ordered PtSe0.5S0.5 (Fmmm, #69) by DFT-r2SCAN -> mean coefficient of linear thermal expansion at T = 300 K 3.983 ppm/K, Grüneisen parameter at 300 K 0.777, Cp(300 K) 45.28 J/(mol K), S_298.15 63.10 J/(mol K)
GaAlAs2 (P21/m) by DFT-r2SCAN -> mean coefficient of linear thermal expansion at T = 300 K 5.976 ppm/K, Grüneisen parameter at 300 K 0.756, Cp(300 K) 91.12 J/(mol K), S_298.15 119.40 J/(mol K)
delafossite copper aluminum oxide (CuAlO2) (R-3m, #166) by DFT-PBEsol -> mean coefficient of linear thermal expansion at T = 300 K 6.356 ppm/K, Grüneisen parameter at 300 K 1.118, Cp(300 K) 71.40 J/(mol K), S_298.15 65.64 J/(mol K) [measured: linear thermal expansion coefficient = 11 10⁻⁶/K (delafossite, along a), standard entropy = 16 cal/(mol K) (298 K)]
t-lanthanum vanadate (LaVO4) by DFT-r2SCAN -> mean coefficient of linear thermal expansion at T = 300 K 2.967 ppm/K, Grüneisen parameter at 300 K 0.484, Cp(300 K) 113.16 J/(mol K), S_298.15 125.64 J/(mol K) [measured: LaVO4 (P21/c): linear thermal expansion coefficient = 9.74 10⁻⁶/K (303 to 1173 K, high-temperature powder XRD)]
Co4SnSi7 (P-43m) by DFT-r2SCAN -> mean coefficient of linear thermal expansion at T = 300 K 8.904 ppm/K, Grüneisen parameter at 300 K 1.792, Cp(300 K) 265.8 J/(mol K), S_298.15 271.3 J/(mol K)
M'-type lutetium tantalate (LuTaO4) by PET-OMAD-S (machine-learned potential) (remark: doubtful: this method may have relaxed the cell to another structure than the given one) -> mean coefficient of linear thermal expansion at T = 300 K 6.745 ppm/K, Grüneisen parameter at 300 K 0.872, Cp(300 K) 119.34 J/(mol K), S_298.15 136.44 J/(mol K)
Sc3Ag2Ir (P-3m1, #164) by DFT-PBEsol -> mean coefficient of linear thermal expansion at T = 300 K 12.13 ppm/K, Grüneisen parameter at 300 K 1.925, Cp(300 K) 149.04 J/(mol K), S_298.15 236.40 J/(mol K)
TiAlN2 (P4/mmm, #123) by DFT (LDA) -> mean coefficient of linear thermal expansion at T = 300 K 6.945 ppm/K, Grüneisen parameter at 300 K 1.813, Cp(300 K) 70.60 J/(mol K), S_298.15 50.84 J/(mol K)
lithium hydride (LiH) (Fm-3m, #225) by DFT (LDA) (remark: doubtful) -> mean coefficient of linear thermal expansion at T = 300 K 25.00 ppm/K, Grüneisen parameter at 300 K 1.062, Cp(300 K) 26.54 J/(mol K), S_298.15 17.090 J/(mol K) [measured: linear thermal expansion coefficient = 35.2 10⁻⁶/K (NaCl type, 293 K, true coefficient, dilatometry), heat capacity = 27.9 J/(mol K) (298.15 K), standard entropy = 20.01 J/(mol K) (298 K)]
HfSi (Fm-3m) by PET-OMAD-S (machine-learned potential) -> mean coefficient of linear thermal expansion at T = 300 K 7.335 ppm/K, Grüneisen parameter at 300 K 1.339, Cp(300 K) 44.84 J/(mol K), S_298.15 59.72 J/(mol K)
atokite (Pd3Sn) by DFT-PBEsol -> mean coefficient of linear thermal expansion at T = 300 K 12.04 ppm/K, Grüneisen parameter at 300 K 2.553, Cp(300 K) 98.76 J/(mol K), S_298.15 151.28 J/(mol K) [measured: linear thermal expansion coefficient = 12.8 10⁻⁶/K (293 K)]
CaMg2Sb2 (C2/m, #12) by DFT-PBEsol -> mean coefficient of linear thermal expansion at T = 300 K 14.04 ppm/K, Grüneisen parameter at 300 K 1.268, Cp(300 K) 120.10 J/(mol K), S_298.15 180.55 J/(mol K)
B2 ScAg (Pm-3m) by DFT-PBEsol -> mean coefficient of linear thermal expansion at T = 300 K 13.35 ppm/K, Grüneisen parameter at 300 K 1.738, Cp(300 K) 50.38 J/(mol K), S_298.15 84.42 J/(mol K)
rock-salt sodium hydride (NaH) by DFT (LDA) (remark: doubtful) -> mean coefficient of linear thermal expansion at T = 300 K 30.60 ppm/K, Grüneisen parameter at 300 K 1.183, Cp(300 K) 34.40 J/(mol K), S_298.15 36.36 J/(mol K) [measured: linear thermal expansion coefficient = 64 10⁻⁶/K (295 K, quoted from Handbook of Physical Quantities), heat capacity = 36.4 J/(mol K) (298.15 K, evaluated compilation), standard entropy = 40 J/(mol K) (cubic, 298 K)]
Cu2Ga2Se3S (C2, #5) by DFT-PBEsol -> mean coefficient of linear thermal expansion at T = 300 K 7.608 ppm/K, Grüneisen parameter at 300 K 0.908, Cp(300 K) 187.60 J/(mol K), S_298.15 276.08 J/(mol K)
Ga4Bi3Sb (P-43m, #215) by DFT-PBEsol -> mean coefficient of linear thermal expansion at T = 300 K 6.144 ppm/K, Grüneisen parameter at 300 K 0.627, Cp(300 K) 193.68 J/(mol K), S_298.15 353.60 J/(mol K)
ZrAl3 (R-3m) by DFT-r2SCAN -> mean coefficient of linear thermal expansion at T = 300 K 10.72 ppm/K, Grüneisen parameter at 300 K 1.632, Cp(300 K) 91.60 J/(mol K), S_298.15 97.84 J/(mol K) [measured: ZrAl3 (tetragonal, I4/mmm): linear thermal expansion coefficient = 12.1 10⁻⁶/K]
Nb6BiSb (Pm-3, #200) by DFT-PBEsol -> mean coefficient of linear thermal expansion at T = 300 K 7.220 ppm/K, Grüneisen parameter at 300 K 1.809, Cp(300 K) 194.00 J/(mol K), S_298.15 262.56 J/(mol K)
aluminum diboride (AlB2) (P6/mmm, #191) by DFT-PBEsol -> mean coefficient of linear thermal expansion at T = 300 K 8.995 ppm/K, Grüneisen parameter at 300 K 1.623, Cp(300 K) 48.42 J/(mol K), S_298.15 36.09 J/(mol K) [measured: heat capacity = 43.64 J/(mol K) (AlB2 type), standard entropy = 34.73 J/(mol K) (298.15 K)]
Ti2NbAl9 (P-3m1, #164) by PET-OMAD-S (machine-learned potential) -> mean coefficient of linear thermal expansion at T = 300 K 12.59 ppm/K, Grüneisen parameter at 300 K 1.637, Cp(300 K) 272.8 J/(mol K), S_298.15 298.2 J/(mol K)
cadmium cyanamide (CdCN2) (R-3m, #166) by PET-OMAD-S (machine-learned potential) -> mean coefficient of linear thermal expansion at T = 300 K 9.459 ppm/K, Grüneisen parameter at 300 K 1.081, Cp(300 K) 71.32 J/(mol K), S_298.15 86.88 J/(mol K)
Hf2TiSiO8 (I-4m2) by DFT-PBEsol -> mean coefficient of linear thermal expansion at T = 300 K 2.536 ppm/K, Grüneisen parameter at 300 K 0.642, Cp(300 K) 214.1 J/(mol K), S_298.15 212.9 J/(mol K)
fcc ruthenium (Ru) by DFT-PBEsol -> mean coefficient of linear thermal expansion at T = 300 K 7.565 ppm/K, Grüneisen parameter at 300 K 2.592, Cp(300 K) 24.69 J/(mol K), S_298.15 31.11 J/(mol K) [measured: Ru (P63/mmc): linear thermal expansion coefficient = 6.4 10⁻⁶/K (298 K), heat capacity = 24.1 J/(mol K) (298.15 K, evaluated compilation), standard entropy = 6.82 cal/(mol K) (298 K, low-temperature calorimetry)]
delafossite silver indium oxide (AgInO2) (R-3m, #166) by PET-OMAD-S (machine-learned potential) -> mean coefficient of linear thermal expansion at T = 300 K 6.712 ppm/K, Grüneisen parameter at 300 K 0.992, Cp(300 K) 83.20 J/(mol K), S_298.15 109.64 J/(mol K)